Computed values

formula & space group & case & theory & remark & result & measured \\
\hline
Al$_3$Si$_2$O$_7$(OH)$_3$ & P-1, no. 2 & - & r2SCAN meta-GGA & - & formation energy -2.66 eV/atom & - \\
Pd$_2$Cu$_3$ & C2/m, no. 12 & gold at the palladium position ($\mathrm{Au_{Pd}}$), on 1 of 12 sublattice sites & AM05 & doubtful: it includes the strain energy of another functional's geometry & substitution energy 0.17 eV & - \\
P21/m V2O5(001) on Pnma CaSc2O4(100) & - & - & r2SCAN+rVV10 & - & work of separation 0.465 J/m²; shortest distance across 2.31 Å; interface dipole 2.38 eV & - \\
BiCu$_2$Se$_3$ & C2/m, no. 12 & - & r2SCAN+rVV10 & - & resistivity times mean free path along worst axis 52.2 ×10⁻¹⁶ Ω m² & - \\
In2Te5 & I4/m & holes & HSE06 with spin–orbit coupling & - & Seebeck coefficient at 600 K (doping 1e+18 per cm³) 678 μV/K; Seebeck coefficient at 600 K (doping 1e+19 per cm³) 479 μV/K; Seebeck coefficient at 600 K (doping 1e+20 per cm³) 283 μV/K; Seebeck coefficient at 600 K (doping 1e+21 per cm³) 95 μV/K & - \\
Ca$_3$Ga$_3$Ge$_3$O$_{14}$ & P321, no. 150 & - & r2SCAN meta-GGA & - & elastic constant (C11) 151 GPa; elastic constant (C12) 87.6 GPa; elastic constant (C13) 82.2 GPa; elastic constant (C33) 217 GPa; elastic constant (C44) 36.7 GPa; elastic constant (C14) -6.0 GPa & - \\
magnesium (0001)/zirconium diselenide monolayer junction & - & - & r2SCAN+rVV10 & - & unrelaxed work of separation 0.733 J/m²; spacing 2.484 Å; work function of the contact 3.874 eV; change of vacuum level on adding the sheet 1.165 eV & - \\
Ca$_2$NiCoN$_2$ & Pmmm, no. 47 & - & r2SCAN meta-GGA & - & formation energy -0.74 eV/atom & - \\
MgPt$_5$ & Cmmm, no. 65 & - & PET-OMAD-S (machine-learned potential) & - & lowest optical phonon at the zone centre (negative if imaginary) 92.08 cm⁻¹ & - \\
LaScHfPt2 & I-4m2 & - & r2SCAN meta-GGA & - & volume 22.9 Å³/atom & - \\
V$_2$AuSn & I4/mmm, no. 139 & - & r2SCAN meta-GGA & - & sizes of spin moments (with spin-orbit coupling, V) 2.08 μB & - \\
γ′-Co$_4$N & - & - & r2SCAN meta-GGA & - & net magnetic moment 1.37 μB/atom & - \\
HoIrSi3 & I4mm & - & r2SCAN with spin–orbit coupling & The undoped crystal's own electrons and holes change the coefficient by 10 μV/K or more up to 10²¹ per cm³ at 300 K, up to 10²¹ at 600 K and up to 10²¹ at 900 K, and the second set's often at heavier doping and lower temperature too. Those values hang on the overlap, and on giving electrons and holes the same relaxation time. In the DFT code and without spin-orbit coupling, HSE06 gives these bands no gap & undoped Seebeck coefficient (300 K) 2 μV/K; undoped Seebeck coefficient (600 K) 3 μV/K; undoped Seebeck coefficient (900 K) 4 μV/K & - \\
Se & C222$_1$, no. 20 & -2% uniaxial deformation along [010] & QSGW & - & calculated smallest direct gap 2.364 eV & unstrained Se (P3221): smallest direct gap 1.95 eV (at an unstated temperature) \\
SrMg$_2$Ge & P4/nmm, no. 129 & - & r2SCAN meta-GGA & - & nearest neighbours (Mg–Ge) 2.78 Å; nearest neighbours (Sr–Ge) 3.31 Å & - \\
Yb$_2$IrIn$_8$ & P4/mmm, no. 123 & - & r2SCAN meta-GGA & - & shear modulus 37.0 GPa; Young's modulus 93.4 GPa; Poisson ratio 0.26; density 9.39 g/cm³; hydrostatic bulk modulus 65.0 GPa; universal anisotropy index 0.11 & - \\
MgPd5Al2 & Pbam & - & r2SCAN meta-GGA & - & quadrupole coupling size (Al) 2.27 MHz; highest NQR line (Al) 0.671 MHz & - \\
Pt6Cu5Sn & Cmmm & - & r2SCAN meta-GGA & - & plasma frequency 6.01 eV; rms Fermi velocity 7.26 ×10⁵ m/s; resistivity times mean free path 10.4 ×10⁻¹⁶ Ω m²; lowest plasma frequency 5.76 eV; highest plasma frequency 6.28 eV; resistivity times mean free path along best axis 10.1 ×10⁻¹⁶ Ω m² & - \\
elpasolite Cs$_2$LiLuCl$_6$(111) slab & - & outermost layer a half-occupied layer of Li, subsurface CsCl$_3$ & r2SCAN+rVV10 & - & outer atoms move out from slab middle (Li) -0.84 Å & - \\
Tl$_2$Ni$_2$O$_5$ & P4/mmm, no. 123 & - & r2SCAN+U & - & interband ε2 (0.5 eV) 2.6; interband ε2 (0.75 eV) 3.8; interband ε2 (1 eV) 2.7; interband ε2 (1.25 eV) 4.3; interband ε2 (1.5 eV) 5.6; interband ε2 (2 eV) 4.5 & - \\
Y2Pd3AlSi4 & P-4m2 & - & r2SCAN meta-GGA & - & electrons per atom (filled shells, Y 4d) 2.1; band centre from the Fermi level (filled shells, Y 4d) -2.76 eV; electrons per atom (filled shells, Pd 4d) 9.2; band centre from the Fermi level (filled shells, Pd 4d) -4.34 eV; electrons per atom (filled shells, Al 3p) 2.2; band centre from the Fermi level (filled shells, Al 3p) -4.61 eV & - \\
RbNbSBr$_4$ & C2, no. 5 & - & HSE06 hybrid DFT & - & calculated least direct gap 2.73 eV; calculated band gap with spin-orbit coupling 2.53 eV & - \\
low quartz (SiO$_2$) & - & complex formed by a native oxygen interstitial and a native oxygen interstitial ($\mathrm{O_{i}}$–$\mathrm{O_{i}}$) & r2SCAN meta-GGA & O_i–O_i(-3) is lower with its parts further apart; O_i–O_i(-3) may not be converged & transition level above valence band (-2/-3) 5.99 eV & - \\
MgCrV(PO4)2F2 & P1 & - & r2SCAN+U & - & field gradient Vzz (Mg) -1.52 ×10²¹ V/m²; field gradient's asymmetry (Mg) 0.71; quadrupole coupling size (Mg) 7.30 MHz; highest NQR line (Mg) 2.03 MHz; field gradient Vzz (Cr) 3.28 ×10²¹ V/m²; field gradient's asymmetry (Cr) 0.21 & - \\